When AcCe2Na3Te6 (#12) is calculated with r2SCAN+rVV10, the electrons per atom (filled shells, Te 5s) is 1.7, the band centre from the valence band top (filled shells, Te 5s) is -10.46 eV, the electrons per atom (filled shells, Te 5p) is 4.7 and the band centre from the valence band top (filled shells, Te 5p) is -2.06 eV.
When Al2GeTe4 (#82) is calculated with r2SCAN + SOC (remark: The undoped crystal's own electrons and holes change the coefficient by 10 μV/K or more up to 10¹⁸ per cm³ at 600 K and up to 10¹⁹ at 900 K, and the second set's often at heavier doping and lower temperature too. Those values hang on the gap, and on giving electrons and holes the same relaxation time. r2SCAN usually makes a gap too narrow. HSE06 gives these bands a gap of 0.88 eV), the undoped conductivity over relaxation time (300 K) is 2.5e-05 ×10¹⁸ per Ω m s, the undoped conductivity over relaxation time (600 K) is 0.026 ×10¹⁸ per Ω m s and the undoped conductivity over relaxation time (900 K) is 0.34 ×10¹⁸ per Ω m s.
When Ba2ScLiO4 (P4/mmm) is calculated with PBEsol, the hole mass (harmonic mean over directions) is 0.919 m_e, the shear modulus (Hill average) is 26.35 GPa, the Young's modulus (Hill average) is 71.27 GPa, the elastic constant C11 is 182.5 GPa and the elastic constant C12 is 45.89 GPa.
We ran HISS on Mo5V2Ta (#139) and found that its lowest optical phonon at the zone centre (negative if imaginary) is 141.3 cm⁻¹.
We ran r2SCAN+U on MnZnAc2O6 (#12) and found that its electron mass (along b) is 0.88 m_e, its electron mass (at 4° from c) is 0.89 m_e and its electron mass (at 4° from the normal to the bc plane) is 0.91 m_e.
We ran r2SCAN on AuCuSr2P2 (#187) and found that its states at the Fermi level is 0.10 per eV per atom.
When a Cl_O center in tricalcium tungstate (Ca3WO6) (#148) (site 18f at 0.03 0.19 0.4, in the growth that favours it most) is calculated with r2SCAN with HSE06 band edges (remark: further charges may be stable), the formation energy with Fermi level at valence band top (charge +1) is -2.06 eV and the formation energy with Fermi level at valence band top (charge 0) is 1.60 eV.
When AgGaTe2 (I-42d) is calculated with TM, the volume is 30.0 Å³ per atom. Experiment gives it a volume of 29.51 Å³/atom (diffraction).
When AlRu4Sc5 (#123) is calculated with r2SCAN, the wavelength (dip in reflectance) is 690 nm and the reflectance (dip in reflectance) is 39 %.
When SrP4 (P21/c) is calculated with r2SCAN+rVV10, the electron density of states mass is 1.4 m_e, the effective density of conduction states at 300 K is 4e+19 per cm³, the distance to the next conduction band is 0.91 eV, the hole mass is 0.50 m_e, the hole density of states mass is 0.51 m_e and the effective density of valence states at 300 K is 9.1e+18 per cm³.
When C9H6FNO3S (#2) is calculated with r2SCAN+rVV10, the electrons per atom (filled shells, N 2p) is 3.2, the band centre from the valence band top (filled shells, N 2p) is -3.52 eV, the electrons per atom (filled shells, S 3p) is 1.3, the band centre from the valence band top (filled shells, S 3p) is -7.90 eV, the electrons per atom (filled shells, F 2p) is 5.2 and the band centre from the valence band top (filled shells, F 2p) is -6.70 eV.
We ran r2SCAN on Sm2Mn3Cu9P7 (P-6) and found that its permittivity at 633 nm (ε1) is 9.9 and its permittivity at 633 nm (ε2) is 21.
We ran r2SCAN+D3(BJ) on a free-standing 2D crystal of Nb2TaHfS8 (#12) (2 layers) and found that its density of states within about 0.2 eV of the Fermi level is 0.358 states/eV per atom.
When AlY4Se2S (#10) is calculated with r2SCAN, the volume is 24.2 Å³ per atom.
We ran r2SCAN on SnLa (#63) and found that its plasma energy is 2.9 eV, its root mean square Fermi speed is 0.38 ×10⁶ m/s, its coupling weighted logarithmic mean phonon energy is 10 meV, its coupling weighted root mean square phonon energy is 12 meV, its lambda times mean square phonon energy is 50 meV² and its phonon energy below which half of lambda lies is 11 meV.
We ran HSE06 on UAcLi2F8 (#82) and found that its calculated least direct gap is 2.91 eV.